First-principles data

Task: estimate the DFT (r2SCAN) result for BaMg$_{4}$Ag (#51).
Answer: mean atomic volume 28 Å3/atom

Task: estimate the r2SCAN+D3(BJ) result for C8H7SbO2 (P21).
Answer: mean atomic volume 12 Å3/atom

Task: estimate the DFT (LDA) result for K2ZrCl4Br2 (I4/m).
Answer: mean atomic volume 26 Å3/atom

Q: What does rigid-ion Morse (force field) give for Al$_{4}$ZrTi$_{2}$O$_{12}$ (#148)?
A: The mean atomic volume is 10 Å3/atom.

Q: What does DFT-PBEsol give for Sn$_{2}$Ge$_{5}$Se$_{7}$ (#166)?
A: The mean atomic volume is 23 Å3/atom.

Task: estimate the DFT (r2SCAN) result for Ca6InGa (I4/mmm).
Answer: mean atomic volume 35 Å3/atom

Task: estimate the DFT (r2SCAN) result for BeHgPbSe$_{4}$ (#5).
Answer: mean atomic volume 27 Å3/atom

Q: What does DFT (r2SCAN) give for MgNi$_{6}$Sn$_{6}$ (#191)?
A: The mean atomic volume is 16 Å3/atom.

Task: estimate the r2SCAN+rVV10 result for Ir3Se4 (R-3m).
Answer: mean atomic volume 20 Å3/atom

Q: What does DFT (r2SCAN) give for La$_{2}$Pt$_{3}$GaSi$_{4}$ (#72)?
A: The mean atomic volume is 18 Å3/atom.

Q: What does DFT (r2SCAN) give for TmPtGa (Pnma)?
A: The mean atomic volume is 19 Å3/atom.

Experimentally, PuGe2 (I41/amd) has a volume of 19.36 Å³/atom (diffraction).
Task: estimate the DFT-PBEsol result for PuGe$_{2}$ (#15).
Answer: mean atomic volume 20 Å3/atom

Task: estimate the DFT (r2SCAN) result for Hf$_{3}$InO (#63) (biaxially strained by -1.5% in the (001) plane).
Answer: mean atomic volume 17 Å3/atom

Q: What does r2SCAN+rVV10 give for AmSn$_{3}$I$_{8}$ (#156)?
A: The mean atomic volume is 41 Å3/atom.

Task: estimate the PET-OMat-S (machine-learned potential) result for ScSnIO$_{6}$ (#149) (biaxially strained by -1.2% in the (0001) plane).
Answer: mean atomic volume 15 Å3/atom

Task: estimate the DFT (r2SCAN) result for ScGa$_{2}$RhO$_{6}$ (#11).
Answer: mean atomic volume 11 Å3/atom

Task: estimate the DFT (r2SCAN) result for TiIr$_{4}$Ga$_{3}$ (#51).
Answer: mean atomic volume 14 Å3/atom

Task: estimate the r2SCANh result for MoAgAsS (#160).
Answer: mean atomic volume 18 Å3/atom

Q: What does DFT-PBEsol give for CoBi$_{2}$O$_{6}$ (#162) (remark: doubtful)?
A: The mean atomic volume is 12 Å3/atom.

Q: What does r2SCAN+rVV10 give for TiS$_{5}$ (#63)?
A: The mean atomic volume is 20 Å3/atom.

Task: estimate the DFT (r2SCAN) result for NaBaPtH$_{3}$ (#194).
Answer: mean atomic volume 16 Å3/atom

Q: What does DFT (r2SCAN) give for NbSi (#225)?
A: The mean atomic volume is 17 Å3/atom.

Task: estimate the DFT (r2SCAN) result for MnNi$_{12}$Sb$_{3}$ (#123).
Answer: mean atomic volume 12 Å3/atom

Q: What does DFT (r2SCAN) give for CsTi$_{5}$Se$_{8}$ (#12)?
A: The mean atomic volume is 23 Å3/atom.

In experiments on GaN (P63mc), the volume is 11.52 Å³/atom (diffraction).
Q: What does vdW-DF3-opt1 give for rock-salt GaN (Fm-3m)?
A: The mean atomic volume is 10 Å3/atom.

In the lab, NaLuS2 (R-3m) shows a volume of 21.49 Å³/atom (293 K, diffraction).
Q: What does vdW-DF-cx give for NaLuS$_{2}$ (#166)?
A: The mean atomic volume is 21 Å3/atom.

Q: What does DFT-PBEsol give for CsRb$_{2}$BiF$_{6}$ (#146) (biaxially strained by +0.5% in the (0001) plane)?
A: The mean atomic volume is 23 Å3/atom.

Q: What does r2SCAN+U give for InV$_{3}$O$_{9}$ (#15)?
A: The mean atomic volume is 17 Å3/atom.

Task: estimate the PET-OMat-S (machine-learned potential) result for In$_{2}$GaAlN$_{4}$ (#82).
Answer: mean atomic volume 13 Å3/atom

Task: estimate the HSEsol result for Pb$_{3}$SnTe$_{4}$ (#221).
Answer: mean atomic volume 33 Å3/atom

Experiment gives Li2MoO4 (R-3) a volume of 13.49 Å³/atom (150 K, diffraction).
Task: estimate the DFT (LDA) result for Li2MoO4 (R-3).
Answer: mean atomic volume 13 Å3/atom

Q: What does r2SCAN+rVV10 give for triclinic C15H13AgN8O3 (P-1)?
A: The mean atomic volume is 10 Å3/atom.